First-principles data

Experimentally, CuAl2O4 (Fd-3m) has a volume of 9.33 Å³/atom (diffraction). CuAl2O4 (Fd-3m) was studied in MS2, where its volume equals 9.3 A^3/atom. Within DFT-HSE06, neutral Ta on the Sb site in tetragonal TaTi₂Sb (#131) (32-atom supercell, referenced to the pure elements) (remark: doubtful: it includes the strain energy of another functional's geometry) is found to have an E_form of 0.66 eV. A substitutional Fe impurity at the Sb site (site 2 of 4) in rhombohedral Sb₄Te₃ (#166) (site fraction 1/32) was studied in DFT-HSE06 (remark: doubtful: it includes the strain energy of another functional's geometry), where its substitutional energy equals -0.44 eV. Within r²SCAN shifted to the HSE06 gap, rhombohedral ZrTl₃F₇ (#160) is found to have a real part of the refractive index at 589 nm with the electric field perpendicular to c of 1.84 and a refractive index n_c at 589 nm of 1.78. Within DFT-r2SCAN, monoclinic ordered Sn₀.₂₅Ge₀.₂₅Si₀.₅O₂ (#10) is found to have a bulk modulus B_0 of 272 GPa. triclinic Ta₃CaON₅ (#1) was studied in DFT-r2SCAN, where its volume equals 12.2 A^3/atom. rhombohedral Zr₃Ag₂OF₁₂ (#166) was studied in DFT-r2SCAN, where its shear modulus of elasticity equals 37.2 GPa, its Young's modulus equals 97.0 GPa, its Poisson's ratio ν equals 0.30, its volumetric mass density equals 5.34 g cm⁻³, its bulk modulus under hydrostatic loading equals 73.6 GPa and its elastic anisotropy (universal index) equals 1.1. A Sn interstitial in LiNbO3-type zinc metastannate (#161) was studied in DD-RSH-CAM (remark: further charges may be stable), where its (+/0) thermodynamic transition level above the valence band edge equals 4.36 eV and its (+/0) thermodynamic transition level below the conduction band edge equals 0.01 eV. Within r²SCAN+rVV10, tetragonal TlLiS (#129) is found to have a volume of 21.4 A^3/atom. orthorhombic Pt₂PdSr₂ (#71) was studied in DFT-r2SCAN, where its plasma energy ħω_p equals 3.3 eV, its rms Fermi velocity √⟨v_F²⟩ equals 0.48 ×10⁶ m/s, its logarithmic average phonon frequency ω_log equals 11 meV, its λ-weighted rms phonon frequency √⟨ω²⟩ equals 12 meV, its λ⟨ω²⟩ equals 49 meV² and its median phonon energy weighted by α²F(ω)/ω equals 11 meV. Within DFT-PBEsol, monoclinic TiTaHfSi₆ (#3) is found to have a room-temperature resistivity of 13.1 μΩ·cm. Within r²SCAN+rVV10, trigonal LaSr₂Te₃ (#164) is found to have a calculated E_g of 0.00 eV.